DFT results

r²SCAN predicts that SnCo8 (space group I4/mmm, No. 139) has a μ_Sn of -0.03 μB.
r²SCAN+rVV10 gives Pu2AcRb3Te6 (space group C2/m, No. 12) a μ_Pu of 4.98 μB.
r²SCAN predicts that Ni8YCa3 (space group R3m, No. 160) has a μ_Y of -0.03 μB.
r²SCAN+rVV10 predicts that ThCe3K4Se8 (space group R-3m, No. 166) has a μ_Ce of 1.11 μB and a μ_Th of 0.05 μB.
r²SCAN predicts that BaCo2P2 (space group I4/mmm) has a μ_Co of 0.56 μB.
r²SCAN predicts that Ni4NbMg (space group F-43m, No. 216) has a μ_Ni of 0.14 μB.
r²SCAN gives Np3Th5S8 (space group R-3m, No. 166) a μ_Np of 3.60 μB.
r²SCAN gives TaMn2Si (space group Fm-3m, No. 225) a μ_Mn of 0.65 μB, a μ_Ta of -0.18 μB and a μ_Si of -0.03 μB.
r²SCAN+U gives PuZnRbF6 (space group Imma, No. 74) a μ_Pu of 4.43 μB.
r²SCAN gives Cr4W3V (space group P4/mmm, No. 123) a μ_V of -1.07 μB.
r²SCAN gives ZnCoSc2 (space group Cmcm, No. 63) a μ_Sc of -0.22 μB and a μ_Co of 1.48 μB.
r²SCAN+rVV10 predicts that Eu2SiTe2S2 (space group P2_1/m, No. 11) has a μ_S of -0.03 μB.
r²SCAN+rVV10 predicts that PaRb2Sb2S6 (space group C2/m, No. 12) has a μ_Pa of 0.92 μB.
r²SCAN+U predicts that CeTlFr2F6 (space group Fm-3m, No. 225) has a μ_Ce of 0.93 μB.
r²SCAN predicts that EuAlB3O7 (space group Cmme) has a μ_Eu of 6.79 μB.
r²SCAN+U predicts that Ca2BiNiO6 (space group P21/m) has a μ_Ni of 1.30 μB.
r²SCAN gives AgCoTi2 (space group P4/mmm, No. 123) a μ_Ti of 0.28 μB, a μ_Co of 1.32 μB and a μ_Ag of 0.04 μB.
r²SCAN+U predicts that hexagonal NiCsF3 (space group P6_3/mmc, No. 194) has a μ_Ni of 1.73 μB and a μ_F of 0.07 μB. In experiments on it, the ordered moment is 2.26 μB (for Ni, neutron diffraction).
r²SCAN predicts that Co5Ti4Y (space group P4/mmm, No. 123) has a μ_Y of -0.13 μB.
r²SCAN+U predicts that MoSi2O6 (space group C2/c, No. 15) has a μ_Mo of 1.09 μB.
r²SCAN gives AlMgAg2S4 (space group I-4, No. 82) a μ_S of 0.10 μB.
r²SCAN+U predicts that KNa2VF6 (space group P21/c) has a μ_V of 1.53 μB.
r²SCAN gives NiMnYSi2 (space group I-4m2, No. 119) a μ_Y of 0.05 μB, a μ_Mn of 3.32 μB, a μ_Ni of 0.39 μB and a μ_Si of -0.04 μB.
r²SCAN gives TcTlF6 (space group R-3m, No. 166) a μ_Tc of 1.12 μB and a μ_F of 0.05 μB.